compound & symmetry & system & functional & remark & result & measured \\
\hline
tetragonal ZrWN & P4/nmm, No. 129 & - & DFT (r2SCAN) & - & lattice constant a 3.013 Å; lattice constant c 9.590 Å; density 11.03 g/cm³; mean distance to the nearest neighbour 2.225 Å & - \\
monoclinic NaVWO$_6$ & Cm, No. 8 & - & DFT (r2SCAN) & - & net moment 0.00 μB/atom & - \\
melilite-type Sr$_2$CoGe$_2$O$_7$ & - & - & r2SCAN+U & the magnetic order is undecided & net moment 0.00 μB/atom & saturation moment per atom 0.275 μB (in a saturating field, along c, 1.4 K, pulsed-field magnetization) \\
tetragonal Ba$_2$PdH$_6$ & I4/mmm, No. 139 & - & DFT (r2SCAN) & - & density 4.82 g/cm³; energy above competing phases 74 meV/atom; cohesive energy 2.97 eV/atom & - \\
MnGe & P213 & - & DFT (r2SCAN) & - & largest atomic moment 3.19 μB; magnetisation 0.00 T; size of the spin polarisation at Fermi level 0.0 %; lead of parallel spins over the best other order -18.9 meV per magnetic atom & ordered moment 1.83 μB (B20 cubic, for Mn, 10 K, neutron powder diffraction), saturation moment per atom 1 μB (cubic B20 (FeSi type), ceramic, high-field magnetisation) \\
LaPdSi3 & I4mm & (100) surface & DFT (r2SCAN) & - & surface energy 1.06 J/m2 & - \\
InGa2Se3 & C2/c & - & hybrid DFT (HSE06) & - & calculated band gap 1.61 eV & - \\
orthorhombic SrBeO$_2$ & Cmce, No. 64 & - & DFT (r2SCAN) & - & mean electron mass 0.50 m_e & - \\
3R-WSe$_2$ & - & - & hybrid DFT (HSE06) & - & calculated band gap 1.50 eV & WSe2 (layer-type, P63/mmc): band gap 1.2 eV \\
AlB2N2P & P3m1 & -1% biaxial strain in the (0001) plane & MACE-MPA-0 (machine-learned potential) & - & energy relative to the unstrained cell 2.406 meV/atom; mean in-plane stress, positive in tension -4.042 GPa & - \\
hexagonal Ba$_5$Ga$_5$Sn & P$\bar{6}$m2, No. 187 & - & DFT (r2SCAN) & - & volume 31.4 Å³/atom & - \\
trigonal PdAu$_2$InSn & P3m1, No. 156 & - & PET-OMat-S (machine-learned potential) & - & lowest optical phonon at the zone centre (negative if imaginary) 30.75 cm⁻¹ & - \\
orthorhombic Tl$_3$VO$_4$ & Pmc2$_1$, No. 26 & nonmagnetic calculation & DFT (r2SCAN) & - & volume 19.7 Å³/atom & - \\
LuOI & P4/nmm & - & HSE06+D3 & - & calculated least direct gap 4.47 eV; density 8.11 g/cm³; energy above competing phases -123 meV/atom & - \\
hexagonal ZrMoP & P$\bar{6}$2m, No. 189 & nonmagnetic calculation & DFT (r2SCAN) & - & density 7.57 g/cm³; cohesive energy 5.98 eV/atom; states at Fermi level 0.385 per eV per atom & - \\
orthorhombic SnSe & Pnma, No. 62 & - & hybrid DFT (HSE06) & - & calculated band gap 0.94 eV & band gap 0.9 eV (orthorhombic GeS type) \\
rhombohedral BaHf(BO$_3$)$_2$ & R$\bar{3}$, No. 148 & - & DFT (r2SCAN) & - & electronic permittivity by r2SCAN 3.19 & - \\
SrCaAu2Si2 & P-6m2 & - & DFT (r2SCAN) & - & density 6.92 g/cm³; cohesive energy 4.05 eV/atom; states at Fermi level 0.46 per eV per atom & - \\
cubic GdLuAl$_4$ & F$\bar{4}$3m, No. 216 & - & DFT (r2SCAN) & - & volume 19.8 Å³/atom & - \\
monoclinic Cs$_3$PaO$_4$ & C2, No. 5 & - & DFT (r2SCAN) & - & density 5.89 g/cm³; energy above competing phases 6 meV/atom; cohesive energy 5.01 eV/atom & - \\
tetragonal Cs$_2$GaF$_5$ & P4/mmm, No. 123 & - & hybrid DFT (HSE06) & - & energy of formation -2.92 eV/atom & - \\
rhombohedral Cd(OH)Br & R3m, No. 160 & - & DD-r2SCANH with spin-orbit coupling & - & excess of the least direct gap over the band gap by DD-r2SCANH 0.00 eV & - \\
L10 PtZn & - & +0.5% biaxial strain parallel to (001) & DFT (PBE) & - & lowest optical phonon at the zone centre (negative if imaginary) 150.6 cm⁻¹ & - \\
rhombohedral TlYSn$_2$S$_4$ & R3m, No. 160 & - & DFT (r2SCAN) & - & density 5.24 g/cm³; energy above competing phases 60 meV/atom; cohesive energy 4.12 eV/atom & - \\